HSE06 fit to orders gives the copper thorium oxide Cu6ThO8 [Fm-3m, cubic] (transition: Néel) a Weiss temperature θ from exchange constants fitted to HSE06 spin-configuration energies of -196 K. r2SCAN+rVV10 with dielectric-dependent hybrid r2SCAN band edges predicts that the chalcopyrite ZnSnSb2 (110)/cubic CdTe (110) heterojunction (remark: not checked against measurements) has a VBM of ZnSnSb2 relative to CdTe of 0.93 eV and a CBM of ZnSnSb2 relative to CdTe of -0.36 eV. r2SCAN+rVV10 gives C18H13N3O [P-1, triclinic] an E above hull of 216 meV/atom, a cohesive energy of 5.35 eV atom⁻¹ and a density ρ of 1.45 g cm⁻³. r2SCANh gives half-Heusler ZrNiSn [F-43m] an elastic modulus C33 of 265 GPa, an elastic modulus C44 of 76.7 GPa and an elastic modulus C66 of 76.7 GPa. r2SCAN with HSE06 band edges gives C on Sn's site in Ba3Sn2 [P43212] (in the growth that favours it most) a ΔH_f (E_F = E_VBM + E_g/2) of 3.79 eV. DFT (r2SCAN) gives Sc2GeTe4 [C2/m, monoclinic] an rms deviation of scandium atoms from their equilibrium positions along one axis at 0 K of 5.1 pm, an rms deviation of scandium atoms from their equilibrium positions along one axis at 300 K of 11.1 pm, an rms deviation of germanium atoms from their equilibrium positions along one axis at 0 K of 5.6 pm, an rms deviation of germanium atoms from their equilibrium positions along one axis at 300 K of 14.4 pm, an rms deviation of tellurium atoms from their equilibrium positions along one axis at 0 K of 4.0 pm and an rms deviation of tellurium atoms from their equilibrium positions along one axis at 300 K of 10.2 pm. DFT (PBEsol) predicts that the Ni-Pd-Cu-Sn compound Ni3Pd2CuSn2 [Pm, monoclinic] has an E_form of -0.3 eV atom⁻¹. r2SCAN+rVV10 predicts that AgCuB2S4 [I-4] has an E_form of -0.4 eV atom⁻¹. r2SCAN+rVV10 shifted to the HSE06 gap gives C19H12CoN4O4 [Cc, monoclinic] a refractive index at 589 nm in a direction 44° from the a axis of 1.86, a principal refractive index at 589 nm (axis inclined 15° to c) of 1.92 and a refractive index along the b axis at 589 nm of 2.11. DFT (r2SCAN) predicts that the tantalum rhenium silicide TaReSi [Ima2, orthorhombic] has a reflectance at 450 nm of 52 %, a reflectance at 550 nm of 56 %, a reflectance at 633 nm of 53 % and a reflectance at 650 nm of 53 %. r2SCAN+U gives the gadolinium molybdenum oxide GdMoO4 [I41/amd, tetragonal] an electron density-of-states effective mass of 3.9 m₀, an effective density of states in the conduction band at 300 K of 1.9e+20 per cm³, an energy of the next same-spin conduction band above the lowest conduction band of 0.10 eV, an effective mass of holes of 3.9 m₀, a m*_DOS,h of 3.5 m₀ and a valence band effective density of states N_v at 300 K of 1.7e+20 per cm³. LC-ωPBE predicts that KHF2 [R-3m, rhombohedral] has a mean atomic volume of 18 Å3/atom. When KHF2 (I4/mcm) is measured, the volume is 13.68 Å³/atom (diffraction). r2SCAN + spin-orbit coupling gives In4As3P [Pmm2, orthorhombic] (remark: The undoped crystal's own electrons and holes change the coefficient by 10 μV/K or more up to 10¹⁸ per cm³ at 600 K and up to 10¹⁹ at 900 K, and the second set's often at heavier doping and lower temperature too. Those values, of which some even have their sign reversed, hang on the gap, and on giving electrons and holes the same relaxation time. r2SCAN usually makes a gap too narrow. HSE06 gives these bands a gap of 0.59 eV) a S_a (undoped, 600 K) of -179 μV K⁻¹ and a S_a (undoped, 900 K) of -118 μV K⁻¹. DFT (r2SCAN) gives TiFeRhGe [F-43m] an imaginary dielectric function ε_2 (interband only) at 3 eV of 23 and an imaginary dielectric function ε_2 (interband only) at 5 eV of 12. DFT (r2SCAN) gives a (40-41)-oriented surface of Fe-Al compound Fe3Al13 [R3c, rhombohedral] (non-spin-polarized) a surface energy of 1.5 J/m2. SevenNet-l3i5 (machine-learned potential) predicts that VWPd4 [P4/mmm] has a mean atomic volume of 15 Å3/atom.